Simulation summary

According to r2SCAN + SOC, electrons in C4H18Cl6Hg3N2O2S2 [P-1] has a highest power factor normalised by the relaxation time at 300 K of 4.8 ×10¹⁰ W/(m K² s), a highest power factor normalised by the relaxation time at 600 K of 9.7 ×10¹⁰ W/(m K² s) and a highest power factor normalised by the relaxation time at 900 K of 11 ×10¹⁰ W/(m K² s). According to r2SCAN+rVV10, the 1L-WSSe (Se side down)/Mg (10-10) interface has a W_ad (unrelaxed) of 0.446 J/m², an interlayer distance of 2.77 Å, a WF of the contact of 3.71 eV and a change in E_vac after adding the 2D layer of 0.923 eV. At the r2SCAN+rVV10 level, Se5Sr6 [C2/m] shows a volume per atom of 33 Å³ per atom. At the r2SCAN+U level, CdMn2O4 [I41/amd] (at 300 K) shows a median heat-carrier MFP of 31 nm, a median velocity of the phonons responsible for heat conduction of 2.8 km/s and a median phonon lifetime (heat-carrying modes) of 12 ps. At the hybrid DFT (HSE06) level, wurtzite MgTe shows a volume per atom of 34 Å³ per atom. When it is measured, the volume is 33.00 Å³/atom (diffraction). At the DFT (r2SCAN) level, CdGaIO6 [P-31c] shows an elastic constant C11 of 269 GPa, an elastic constant C12 of 132 GPa, an elastic constant C13 of 72.9 GPa, an elastic constant C33 of 146 GPa, an elastic constant C44 of 40.8 GPa and an elastic constant C15 of 8.2 GPa. According to r2SCAN+rVV10 with HSE06 band edges, I4/mmm Ba4As2O(101) on Pmc21 AlGaN2(010) [wurtzite (10-10)], fit 2 has a valence-band edge of Ba4As2O above that of AlGaN2 of 1.34 eV and a conduction-band edge of Ba4As2O above that of AlGaN2 of -1.92 eV. At the hybrid DFT (HSE06) level, Ga on Zn's site next to N on O's site in InGaZnO4 [P2/m] (an ordered alloy) (remark: Ga_Zn–N_O(+4) may not be converged) shows an ε(4+/1+) − E_v of 0.45 eV and an E_c − ε(4+/1+) of 2.54 eV. According to r2SCAN+rVV10, H2Rb3Sb [P-1] has a H 1s electron count per atom (filled states) of 1.3 and a band center ε_1s − E_VBM of occupied H states of -2.92 eV. According to r2SCAN+rVV10, Os(0001) on Mo-ended Mo2B(001) (CuAl2 structure) has an ideal work of separation of 5.84 J/m², a W_ad (capped at 2γ_metal) of 5.84 J/m², a θ_c of 53 ° and an interfacial distance of 2.26 Å. According to r2SCAN with HSE06 band edges, Mg on the Sc site in BaO10Sc2Si3 [P21/m] has an E_c − ε(1+/0) of 6.48 eV, an ε(0/1-) − E_v of 1.23 eV and an E_c − ε(0/1-) of 5.61 eV. According to DFT (r2SCAN), Sr3Al2PuO9 [P-3m1] has a magnitude of the spin contribution to the plutonium magnetic moment in the presence of SOC of 0.00 Bohr magnetons. According to r2SCAN+rVV10 with HSE06 band edges, monolayer GaSe stacked on monolayer Sb2Te3 (remark: this method failed a lab check: barrier for holes) has a valence-band edge of Sb2Te3 above that of GaSe of 1.183 eV. According to DFT (r2SCAN), Cu2RhO2(SeO4) [C2/c] (remark: metallic, and in good metals electrons carry most of the heat) has a bulk/shear modulus ratio of 3.81, a longitudinal sound velocity of 5.59 km/s, a shear-wave speed c_s of 2.47 km/s, an average sound speed v_avg of 2.78 km/s, a characteristic Debye temperature Θ of 372 K and a glass limit of κ_lat of 1.2 W/mK. According to HSEsol, Bi4HfPt4Zr2 [I-42m] has a calculated band-gap energy of 0.6 eV. According to r2SCAN shifted to the HSE06 gap, Ba2CaMoO6 [C2/m] has a lowest photon energy with direct absorption coefficient α_dir ≥ 1 μm⁻¹ of 3.94 eV, a calculated absorption onset energy minus bandgap of 0.40 eV, a lowest photon energy with direct absorption coefficient α_dir ≥ 10 μm⁻¹ of 4.05 eV, a direct optical absorption coefficient α at λ = 589 nm of 0.00 per μm and a photovoltaic efficiency limit of a 0.5 μm film from direct optical transitions of 0.3 %.